Computed values

compound; space group; system; theory; volume [Å³ per atom]; experiment
CaLaRh4In2; #187; -; r²SCAN; 20.5; -
Ga4As3Bi; #215; -; LAK; 26.4; -
ordered Ga0.75Al0.25Sb; #215; -; r2SCAN+rVV10; 28.6; -
ordered Mg0.25Hg0.75S; #215; -; r²SCAN; 25.2; -
PdNi2InSb; #156; at p = 10 GPa; HSE06; 15.3; -
CdGaBiTe; #8; -; r²SCAN; 33.6; -
LaCoSi; #129; -; r²SCAN; 20.2; -
CdIn2S4; #111; -; HSE06; 26.3; CdIn2S4 (Fd-3m): volume 22.48 Å³/atom (diffraction)